Simulation summary

compound  space group  system  theory  volume [Å³ per atom]  measured
beta-cristobalite SiO2  I-42d  -3% biaxial strain in the (001) plane  r2SCAN  14.3  unstrained SiO2 (P3121): volume 12.62 Å³/atom (diffraction)
NaPrMn<sub>2</sub>O<sub>6</sub>  #155  -  HSE06  10.3  -